DFT results

| formula | symmetry | system | measured | theory | result |
|---|---|---|---|---|---|
| ordered CdSe0.25S0.75 | Pmn2_1 | S_Cd defect, site 2a at 0 0.82 0.48 | - | r2SCAN+rVV10 with HSE06 band edges | no. of unpaired e⁻ (charge +2) 0.00; no. of unpaired e⁻ (charge +1) 1; no. of unpaired e⁻ (charge 0) 0.00; no. of unpaired e⁻ (charge -1) 1; no. of unpaired e⁻ (charge -2) 0.00 |
| ErNaCl4 | P2/c | - | - | r2SCAN+rVV10 | rms displacement u_rms of Cl along [100] at T = 298 K 0.172 Å; u_rms(Cl) along b at 298 K 0.166 Å; u_rms,∥c(Cl, 298 K) 0.158 Å |
| CsPbBr3 (cesium lead bromide) | R-3c | -1.5% biaxial strain in the (0001) plane | unstrained CsPbBr3 (Pnma): volume 39.66 Å³/atom (293 K, diffraction) | MACE-MPA-0+D3(BJ) (machine-learned potential) | cell volume per atom 40.4 Å³ per atom |
| HgZn3Se4 | Pmn21 | N on Se's site, site 4b at 0.24 0.66 0.36 | - | r2SCAN+rVV10 with HSE06 band edges | charge-state transition level (0/−1) referenced to the VBM 0.06 eV; charge-state transition level (0/−1) under the CBM 1.63 eV |